Calculated properties

compound  symmetry  system  experimental value  functional  volume [Å³ per atom]
cubic Ni1 Sb1 Y1  F4̄3m, No. 216  biaxial ε∥ = +3.6%, (001) plane  unstrained Ni1 Sb1 Y1 (F-43m): volume = 20.96 Å³/atom (diffraction)  DFT (PBE)  22.9
hexagonal Ba3 Ca3 Hg1 Sn2  P6̄2m, No. 189  -  -  DFT (PBE)  38.5